We ran hybrid DFT (HSE06) on Bi1 Cl3 (Pnma) and found that its calculated bandgap is 4.3 eV. We ran r²SCAN+D4 on a sheet of InGaSe2 (Pm) (1 layer) and found that its surface EA is 4.0 eV. When rhombohedral LiNbO3 (R3c) is calculated with PET-OMAD-S (machine-learned potential), the Hill-averaged shear modulus G_H is 68.30 GPa, the Young's modulus E in the Hill approximation is 169.8 GPa, the second-order elastic constant C11 is 199.9 GPa, the second-order elastic constant C12 is 48.20 GPa, the second-order elastic constant C13 is 68.80 GPa and the second-order elastic constant C33 is 224.9 GPa. Experimentally, it has a shear modulus of 68 GPa, a Young's modulus of 170 GPa, a C11 of 202 GPa (single crystal, 298 K), a C12 of 53 GPa (trigonal, single crystal, 298 K), a C13 of 75 GPa (trigonal, single crystal, 293 K, ultrasonic) and a C33 of 242 GPa (single crystal, 298 K). We ran DFT-PBEsol on In2AlN2As (I-4m2) and found that its mean density of states in a window of roughly ±0.2 eV centred on E_F is 0.121 states/eV per atom, its Hill-averaged shear modulus G_H is 29.03 GPa, its Young's modulus E in the Hill approximation is 80.07 GPa, its second-order elastic constant C11 is 165.6 GPa, its second-order elastic constant C12 is 93.49 GPa and its second-order elastic constant C13 is 97.34 GPa. When silicon grown at 1200 °C with gallium and tin doping concentrations of 10^19.5 and 10^20 cm⁻³ is calculated with VASP (PBEsol with hybrid band edges), the common logarithm of the number of holes per cubic centimeter is 19.50, the log10 dopant solubility [cm^-3] is 20.04 and the dopant supersaturation is -0.153 eV. We ran DFT (r2SCAN) on Co1 Ni2 Y1 (R-3m) and found that its formation enthalpy is -0.2 eV/atom. When Sc2O2S (P-3m1) is calculated with DFT (r2SCAN), the theoretical density is 3.79 g/cc, the formation energy with respect to competing phases is 7 meV per atom and the atomization energy per atom is 6.66 eV/atom. When Mn2 O9 Rb2 Te3 (R3m) is calculated with r²SCAN+U, the theoretical density is 4.78 g/cc. When rock-salt PbSe is calculated with DFT-PBE, the volume is 30 Å^3/atom. Measurements on PbSe (Fm-3m) find a volume of 28.67 Å³/atom (298 K, diffraction). When Ag3 Na1 O2 (Ibam) is calculated with DFT (r2SCAN), the magnetic moment is 0.0 μB/atom. When K2 Mo1 O4 (C2/m) is calculated with DFT-PBE, the theoretical density is 2.95 g/cc, the formation energy with respect to competing phases is -149 meV per atom and the atomization energy per atom is 5.08 eV/atom. Experiment gives K2 Mo1 O4 (C2/m) a density of 3.105 g/cm³ (monoclinic, X-ray powder diffraction). We ran DFT-PBEsol on AlSb (F-43m) (+4.5% biaxial strain in the (001) plane, other dimensions held) and found that its mean nearest-neighbour distance is 2.746 Å, its d_min(Al–first shell) is 2.746 Å and its first-shell Al bond distance (max.) is 2.746 Å. We ran r²SCAN+U on Cr2 Cu1 F8 (P21/c) and found that its formation enthalpy is -2.7 eV/atom. We ran PBE+D3(BJ) on rock-salt CaTe (Fm-3m) (-1% biaxial strain in the (001) plane) and found that its strain energy is 2.270 meV per atom and its average in-plane normal stress (+ tensile, − compressive) is -1.160 GPa. We ran MACE-MPA-0 (machine-learned potential) on WCo2Ag (P4/mmm) and found that its bulk modulus is 209 GPa. We ran HSEsol on Ba1 H1 K2 Sb1 (P4/mbm) and found that its volume is 31 Å^3/atom. When Be2 Mg1 N4 Ta2 (R-3m) is calculated with r²SCAN+rVV10 with independent particles and HSE06's gap, the ε_∞ (IPA) is 9.97, the polarization-dependent absorption edge shift is 0.50 eV, the maximum theoretical power conversion efficiency (PCE) of a solar absorber layer 500 nm thick is 21.8 % and the absorption coefficient at 589 nm is 5.50 per μm. When Hf3ZrN4 (Pm-3m) is calculated with DFT-PBEsol, the theoretical density is 12.35 g/cc, the mean nearest-neighbour distance is 2.255 Å, the a-axis lattice constant is 4.511 Å, the avg. distance from Zr to its 6 NNs is 2.255 Å and the avg. distance from Hf to its 6 NNs is 2.255 Å. When a freestanding sheet of Cu1 O2 Sn1 (P4mm) (1L) is calculated with PBE+D3(BJ) (remark: doubtful), the cleavage energy E_cl is 0.4 J/m². When Ag1 Cd1 (Fd-3m) is calculated with DFT (r2SCAN), the magnetic moment is 0.0 μB/atom. When I2 N1 Ta1 (Imm2) is calculated with hybrid DFT (HSE06), the calculated lowest direct bandgap is 0.92 eV. We ran GFN1-xTB (tight binding) on ordered In0.5Ga0.5P (P3m1) (+1.6% biaxial strain parallel to (0001)) and found that its strain energy is 5.257 meV per atom and its average in-plane normal stress (+ tensile, − compressive) is 2.151 GPa. When a freestanding sheet of O4 Sn3 Zn1 (Pmm2) (2L) is calculated with r²SCAN+D3(BJ), the cleavage energy E_cl is 0.4 J/m². When Ni2 V1 (Immm) (constrained to the VPt2 lattice) is calculated with DFT-PBEsol, the mean nearest-neighbour distance is 2.689 Å and the average nearest-neighbor distance at the 12-coordinate Ni site is 2.717 Å. We ran DFT (r2SCAN) on Li3Be2I7 (C2) and found that its volume is 34 Å^3/atom. When wurtzite SiC (-2.25% biaxial strain parallel to (10-10)) is calculated with DFT-PBEsol, the calculated bandgap is 2.0 eV. In experiments on unstrained SiC (2H, P63mc), the band gap is 3.2 eV. We ran DFT (r2SCAN) on Cu2 Ir1 Os1 Zn4 (Amm2) and found that its theoretical density is 12.29 g/cc, its atomization energy per atom is 3.65 eV/atom and its D(E_F) is 0.32 per eV per atom. We ran DFT (r2SCAN) on α-AgVO3 and found that its volume is 14 Å^3/atom. In experiments on AgVO3 (C2/c), the volume is 14.08 Å³/atom (diffraction). We ran DFT-PBE on Al (Fm-3m) and found that its volume is 16 Å^3/atom. In experiments on it, the volume is 16.60 Å³/atom (diffraction). We ran DFT-PBEsol on rock-salt PbTe and found that its conduction-band effective mass is 0.12 m_e. Experiment gives PbTe (Fm-3m) an electron mass of 0.21 m_e (halite, density-of-states). When Al3Pb (Pm-3m) is calculated with DFT-PBE (remark: doubtful: the cell and its end members may not have kept one structure), the alloy formation energy referenced to the Fm-3m phases of lead and aluminum is 299.4 meV per atom. We ran PW91 on Ta2CuAl5 (P4/mmm) (remark: doubtful: it includes the strain energy of another functional's geometry) and found that its formation enthalpy is -0.2 eV/atom.